First-principles data

sodium mercury thallium antimonide Na4HgTlSb (R3m, no. 160) | r²SCAN | calculated E_g: 0.0 eV
lanthanum tin iodide La2SnI2 (P-3m1, no. 164) | HSE | calculated E_g: 0.5 eV
Ca3NSb (Pm-3m, no. 221), +1.6% strain applied along the [001] axis | TASK | average electron effective mass: 0.27 m0
copper selenide CuSe (P4_2/mmc, no. 131) | GGA-PBE | cell volume per atom: 22 Å^3/atom; vs experiment: CuSe (P63/mmc): volume 19.31 Å³/atom (diffraction)
titanium tantalum boride TiTaB4 (P6/mmm, no. 191) | GGA-PBEsol | electrical resistivity of a square nanowire 8 nm wide at room temperature: 15.3 uOhm cm
intermetallic YIrGa2 (Cmcm, no. 63) | r²SCAN | mass per unit volume: 9.56 g/cc | energy above the lowest-energy combination of other phases: 5 meV per atom | cohesive energy (E_coh): 5.06 eV/atom | Fermi-level density of states: 0.60 per eV per atom
strontium tin nitride SrSnN2 (R-3m, no. 166) | HSE | calculated E_g: 2.2 eV
lithium platinum silicide Li2PtSi (F-43m, no. 216) | r²SCAN | mass per unit volume: 7.78 g/cc | energy above the lowest-energy combination of other phases: -7 meV per atom | cohesive energy (E_coh): 4.08 eV/atom | Fermi-level density of states: 0.32 per eV per atom
scandium rhodium oxide Sc3RhO6 (R3, no. 146) | HSE | calculated direct band gap: 3.86 eV
copper iron vanadium oxide Cu2FeVO4 (P-1, no. 2) | r2SCAN+U | frozen-geometry energy gain of ferromagnetic over antiparallel order: -41.1 meV per magnetic atom | change in E_AFM − E_FM per 1% volume expansion: 3.08 meV per magnetic atom | moment magnitude with parallel spin alignment relative to that with antiparallel alignment: 1.02 | (V_↑↑ − V_↑↓)/V_↑↓: 0.71 % | −Δ(E_FM − E_AFM)/(E_FM − E_AFM) for a 1% volume increase: 7.5 % | energy difference E_FM − E_AFM at the same geometry: 41 meV per magnetic atom
SnGeSb4Te8 (Cm, no. 8), nanosheet, 2-layer-thick film | PBE+D3(BJ) | energy of cleavage: 0.5 J/m²
γ-TiCu, pressure: 1.5 GPa | DFT-LDA | calculated E_g: 0.0 eV